1. Nb<sub>2</sub>PdSe<sub>6</sub> (#12): r2SCAN+rVV10 magnetic moment 0.0 μB per atom
2. Pd2GeSi (Pmm2): MACE-MPA-0 (machine-learned potential) shear modulus (Hill average) 41.46 GPa, Young's modulus (Hill average) 111.8 GPa, elastic constant C11 137.3 GPa, elastic constant C12 112.5 GPa, elastic constant C13 93.30 GPa, elastic constant C33 259.5 GPa
3. VCaRb<sub>2</sub>F<sub>6</sub> (#225): PET-OMat, Reuss's bound at 300 K (on a structure that the potential relaxed and DFT didn't) Reuss bulk modulus at 300 K by a learned potential 51 GPa
4. Ga<sub>2</sub>ZnIr (#136): DFT (PBE) density 9.11 g/cm³, energy above competing phases -51 meV/atom, cohesive energy 3.81 eV/atom, states at Fermi level 0.08 per eV per atom
5. RuKF<sub>6</sub> (#148): r2SCAN meta-GGA density 3.64 g/cm³, energy above competing phases -165 meV/atom, cohesive energy 3.94 eV/atom
6. fluorite-type Ga<sub>2</sub>Pt, -2% equibiaxial strain in (110): DFT (PBE) volume 18 Å³ per atom; vs experiment: unstrained Ga2Pt (Fm-3m): volume 17.21 Å³/atom (diffraction)
7. BiKTeS (#160): vdW-DF3-opt2 volume 31 Å³ per atom
8. MoLiO<sub>2</sub> (#227): r2SCAN+U magnetic moment 0.0 μB per atom
9. BaCs<sub>4</sub>I<sub>6</sub> (#139): r2SCAN+rVV10 volume 47 Å³ per atom
10. Pt<sub>2</sub>CaB<sub>2</sub> (#12): DFT (PBEsol) formation energy -0.5 eV per atom
11. YLaO<sub>3</sub> (#164): r2SCAN meta-GGA theoretical band gap 4.0 eV
12. Al<sub>6</sub>NiBa<sub>7</sub>Si<sub>7</sub> (#187): r2SCAN, for the best-conducting or the mean polarisation (remark: above a zero of ε1 at 1.28 eV that is too damped to count) energy of the lowest plasmon for the best-conducting or the mean polarisation 11.23 eV
13. SrK<sub>2</sub>O<sub>2</sub> (#72): a calculation of effective masses (r2SCAN on HSE06's structure, without spin-orbit coupling) hole mass in the lightest direction 2.02 mₑ, hole mass in the heaviest direction 17.15 mₑ, holes' distance to the next band at their edge 0.24 eV, electrons' least distance to the next band, among the states near their edge 2.85 eV, holes' least distance to the next band, among the states near their edge 0.11 eV
14. Li2(BF4)F (P-42m): DFT (PBE) magnetic moment 0.0 μB per atom
15. WZnN<sub>2</sub> (#186): HSE06 hybrid DFT theoretical band gap 0.3 eV
16. Ba2ZrS4 (I4/mmm): r2SCAN meta-GGA formation energy -2.2 eV per atom
17. CaRh6As4 (P-6m2): r2SCAN meta-GGA formation energy -0.7 eV per atom
18. CrVO<sub>5</sub>P (#15): r2SCAN+rVV10 magnetic moment 0.0 μB per atom
19. W<sub>2</sub>HgSe<sub>4</sub> (#164): r2SCAN+rVV10 magnetic moment 0.0 μB per atom
20. CrB-type TaB: DFT (PBEsol) density 14.34 g/cm³, mean distance to the nearest neighbour 2.135 Å, lattice constant a 3.266 Å, lattice constant b 8.647 Å, lattice constant c 3.145 Å, mean distance from the Ta site to its 7 nearest neighbours 2.416 Å; vs experiment: density 14.19 g/cm³ (orthorhombic, theoretical density), a = 3.28, b = 8.67, c = 3.15 Å (polycrystal, X-ray diffraction, on the paper's own axes)
21. CaMgZn (Pnma): DFT (PBEsol) volume 24 Å³ per atom
22. BiInLi (#216): r2SCAN meta-GGA volume 25 Å³ per atom
23. Ti<sub>2</sub>Sb (#64): DFT (PBE) density 6.32 g/cm³, energy above competing phases -21 meV/atom, cohesive energy 4.90 eV/atom, states at Fermi level 0.82 per eV per atom
24. Sn5SiO4(PO4)2 (Iba2): r2SCAN+rVV10 volume 16 Å³ per atom
25. Sn<sub>2</sub>AlCuP<sub>4</sub> (#121): an optimally tuned hybrid (PBE-based, with a spin-orbit correction) theoretical excess of the least direct gap over the band gap, by the optimally tuned hybrid 0.14 eV
26. Hf<sub>3</sub>CsSb<sub>2</sub>(001) surface (#123): r2SCAN+rVV10 surface energy 0.4 J/m²
27. Si3O5(OH)2 (C2), start: r²SCAN: GW (G0W0 from r2SCAN) theoretical band gap 9.7 eV
28. ZrTi3N4 (C2/m), (010) surface, 6.1 Å film: DFT (PBEsol) surface energy 2.9 J/m²
29. MnCuKS<sub>2</sub> (#119): r2SCAN, averaged at 300 K mean hole mass 1.40 mₑ
30. BaPd2Bi2 (P4/nmm): r2SCAN, from the Fermi surface mean plasma frequency 3.94 eV
31. BaHfS3 (Pnma): r2SCAN meta-GGA theoretical Kane energy of the transition across the least direct gap 0.00 eV
32. RbF (#194): r2SCAN meta-GGA magnetic moment 0.0 μB per atom